Computed values

## Nb2Si in Pnma
r²SCAN results
electric field gradient V<sub>zz</sub> at Si: -2.19 ×10²¹ V/m²
asymmetry parameter η of the Si EFG tensor: 0.26

## intermetallic ZnInGa<sub>3</sub> in No. 107
r²SCAN results
elastic stiffness constant C<sub>11</sub>: 78.7 GPa
elastic stiffness constant C<sub>12</sub>: 45.8 GPa
elastic stiffness constant C<sub>13</sub>: 38.7 GPa
elastic stiffness constant C<sub>33</sub>: 109 GPa
elastic stiffness constant C<sub>44</sub>: 21.1 GPa
elastic stiffness constant C<sub>66</sub>: 10.1 GPa

## intermetallic Mn<sub>2</sub>Co<sub>2</sub>Ni<sub>5</sub> in No. 12
PBEsol+DMFT results
largest paramagnetic-state d-shell local moment at long times: 3.449 Bohr magnetons
highest instantaneous on-site magnetic moment of the d electrons: 3.633 Bohr magnetons

## film of Sb<sub>2</sub>Te(0001) [P-3m1] on As<sub>2</sub>Te<sub>3</sub>(001) [C2/m]
r2SCAN+rVV10 results
shortest interatomic distance across the interface: 3.06 Å
interface dipole potential step ΔV: -0.0178 eV

## manganese gallium sulfide in No. 111
r²SCAN results
volume: 21.6 A^3/atom
measured: MnGa2S4 (C2/c): volume 20.77 Å³/atom (diffraction)

## zinc platinum oxide (Zn<sub>2</sub>Pt<sub>3</sub>O<sub>8</sub>) in No. 12
r2SCAN + spin-orbit coupling results
Seebeck coefficient at zero doping and 900 K with 1/τ(E) ∝ DOS(E): -515 uV/K

## zinc beryllium oxide (ZnBeO<sub>2</sub>) in No. 33
vdW-DF3-opt2 results
volume: 9.1 A^3/atom

## intermetallic LiAu<sub>2</sub>ZnAl in No. 156
PBEsol results
single-crystal elastic constant C33: 232.6 GPa
single-crystal elastic constant C44: 25.29 GPa
Drude ħω_p (rms average over x, y and z): 7.029 eV
basal-plane Drude plasma energy ħω_p: 6.718 eV
c-axis unscreened plasma energy: 7.615 eV
⟨ρλ⟩ (orientational average): 10.19 10⁻¹⁶ Ω m²

## alpha-quartz silicon dioxide in No. 154, pair made of zirconium substituting for silicon and hafnium substituting for silicon
r²SCAN results
donor level (+/0) above E<sub>v</sub>: -0.07 eV
acceptor level (0/-) above E<sub>v</sub>: 6.07 eV

## lead uranium fluoride (PbUF<sub>6</sub>) in No. 67
r2SCAN+U results
volume: 16.1 A^3/atom

## Na<sub>2</sub>Ta<sub>2</sub>SeS<sub>3</sub> in No. 156
r2SCAN shifted to the HSE06 gap results
computed absorption onset relative to the band gap: 0.81 eV
E<sub>onset</sub> (direct absorption, α = 10/μm): 1.91 eV
optical absorption coefficient for vertical transitions at a wavelength of 589 nm: 22 per μm
maximum theoretical PV efficiency for a 0.5-micrometer-thick absorber (direct absorption only): 12.4 %

## Y2AgS in Cmcm
r²SCAN results
yttrium 4d density of states at the Fermi energy per eV per yttrium atom: 0.74
silver 4d density of states at the Fermi energy per eV per silver atom: 0.054
sulfur 3p density of states at the Fermi energy per eV per sulfur atom: 0.059